{"formula": "Y2NiZnSi2", "sg": "Pmm2", "case": "at 7.5 GPa", "xc": "r²SCAN", "a-axis lattice constant [Å]": 3.940, "unit-cell edge length b [Å]": 3.923, "c lattice constant [Å]": 6.874, "theoretical density [g/cm^3]": 5.596, "average nearest-neighbour interatomic distance [Å]": 2.487, "shortest Zn nearest-neighbour distance [Å]": 2.327}
{"formula": "CaCu2Sn2", "sg": "C2/m", "measured": "a = 10.943, b = 4.222, c = 4.834 Å (diffraction, on the paper's own axes)", "xc": "r²SCAN", "a-axis lattice constant [Å]": 10.92, "unit-cell edge length b [Å]": 4.223, "c lattice constant [Å]": 4.807, "theoretical density [g/cm^3]": 6.359, "average nearest-neighbour interatomic distance [Å]": 2.668, "β (conventional cell) [degrees]": 107.6}
{"formula": "C31H19N3", "sg": "Cc", "case": "pressure: 4.5 GPa", "xc": "rVV10", "a-axis lattice constant [Å]": 15.95, "unit-cell edge length b [Å]": 13.74, "c lattice constant [Å]": 8.069, "theoretical density [g/cm^3]": 1.639, "average nearest-neighbour interatomic distance [Å]": 1.164, "shortest H nearest-neighbour distance [Å]": 1.080}
{"formula": "aluminum telluride", "sg": "Cc", "case": "Hg-for-Al substitution (site 2 of 2), substituted fraction x = 1/24", "xc": "r²SCAN", "a-axis lattice constant [Å]": 7.341, "unit-cell edge length b [Å]": 12.89, "c lattice constant [Å]": 7.254, "average bond length at the dopant site (4 nearest neighbors) [Å]": 2.841, "relative change in mean atomic volume [%]": 0.204}
{"formula": "Na2Zn3(SeO3)4", "sg": "C2/c", "xc": "rVV10", "a-axis lattice constant [Å]": 12.153, "unit-cell edge length b [Å]": 6.711, "c lattice constant [Å]": 14.902, "interaxial angle β [degrees]": 90.66}
{"formula": "V2CS", "sg": "P63/mmc", "case": "Zr-for-vanadium substitution, substituted fraction x = 1/16", "xc": "PBEsol", "a-axis lattice constant [Å]": 3.099, "c lattice constant [Å]": 10.75, "average bond length at the dopant site (3 nearest neighbors) [Å]": 2.209, "relative change in mean atomic volume [%]": 2.550}
{"formula": "CuAgCdGeSe2Te2", "sg": "P1", "case": "uniaxial [010] strain of -2%", "xc": "r²SCAN", "a-axis lattice constant [Å]": 6.134, "unit-cell edge length b [Å]": 5.984, "c lattice constant [Å]": 7.258, "theoretical density [g/cm^3]": 5.853, "average nearest-neighbour interatomic distance [Å]": 2.510, "shortest Ag nearest-neighbour distance [Å]": 2.620}
{"formula": "Zr2Sn3S5Se5", "sg": "P3m1", "case": "Br-for-S substitution (site 3 of 5), substituted fraction x = 1/15", "xc": "r2SCAN+D3(BJ)", "a-axis lattice constant [Å]": 3.744, "c lattice constant [Å]": 30.41, "average bond length at the dopant site (3 nearest neighbors) [Å]": 2.874, "relative change in mean atomic volume [%]": 0.603}